[r²SCAN] Fe9Co7 in Pm-3m: relative change in magnetic moment per unit volumetric strain, (dM/M)/(dV/V) = 0.33, bulk modulus −V(∂P/∂V) = 203 GPa
[r²SCAN] ZnRhCoGe in F4̄3m: relative change in magnetic moment per unit volumetric strain, (dM/M)/(dV/V) = 1.70, bulk modulus −V(∂P/∂V) = 183 GPa
[r²SCAN] Cu2MnAl Heusler alloy in Fm-3m: relative change in magnetic moment per unit volumetric strain, (dM/M)/(dV/V) = 0.46, bulk modulus −V(∂P/∂V) = 131 GPa; vs experiment: bulk modulus = 109.9 GPa (300 K, from the elastic constants measured by Michelutti et al.)
[r²SCAN] Ti3NbMn2 in P4/mmm: relative change in magnetic moment per unit volumetric strain, (dM/M)/(dV/V) = 7.64, bulk modulus −V(∂P/∂V) = 124 GPa
[r²SCAN] ZnTi₅ in P6̄2m: relative change in magnetic moment per unit volumetric strain, (dM/M)/(dV/V) = 24.6, bulk modulus −V(∂P/∂V) = 115 GPa
[r²SCAN] ZrSc₅ in Amm2: relative change in magnetic moment per unit volumetric strain, (dM/M)/(dV/V) = 0.30, bulk modulus −V(∂P/∂V) = 61.5 GPa
[r²SCAN] Sn₃GaNi₁₂ in P4/mmm: relative change in magnetic moment per unit volumetric strain, (dM/M)/(dV/V) = 1.47, bulk modulus −V(∂P/∂V) = 189 GPa
[r2SCAN+U] Mo2P4O15 in P21/c: relative change in magnetic moment per unit volumetric strain, (dM/M)/(dV/V) = 0.13, bulk modulus −V(∂P/∂V) = 65.4 GPa
[r²SCAN] CaRhPd in Imma: relative change in magnetic moment per unit volumetric strain, (dM/M)/(dV/V) = 8.48, bulk modulus −V(∂P/∂V) = 118 GPa
[r²SCAN] SrCu7O12 in Im-3: relative change in magnetic moment per unit volumetric strain, (dM/M)/(dV/V) = 1.41, bulk modulus −V(∂P/∂V) = 192 GPa
[r2SCAN+U] Ti₂ScBa₃O₈ in P3̄m1: relative change in magnetic moment per unit volumetric strain, (dM/M)/(dV/V) = 0.19, bulk modulus −V(∂P/∂V) = 94.2 GPa
[r²SCAN] NiCrSi in Pnma: relative change in magnetic moment per unit volumetric strain, (dM/M)/(dV/V) = 0.98
[r²SCAN] Hf6FeSe2 in P-62m: relative change in magnetic moment per unit volumetric strain, (dM/M)/(dV/V) = 5.00, bulk modulus −V(∂P/∂V) = 136 GPa
[r²SCAN] ThCr2Si2 in I4/mmm: relative change in magnetic moment per unit volumetric strain, (dM/M)/(dV/V) = 0.82, bulk modulus −V(∂P/∂V) = 116 GPa
[r²SCAN] RuCoMnSb in F4̄3m: relative change in magnetic moment per unit volumetric strain, (dM/M)/(dV/V) = 0.39, bulk modulus −V(∂P/∂V) = 186 GPa
[r²SCAN] Ga₂CuPd₄Mn in P4/mmm: relative change in magnetic moment per unit volumetric strain, (dM/M)/(dV/V) = 0.32, bulk modulus −V(∂P/∂V) = 162 GPa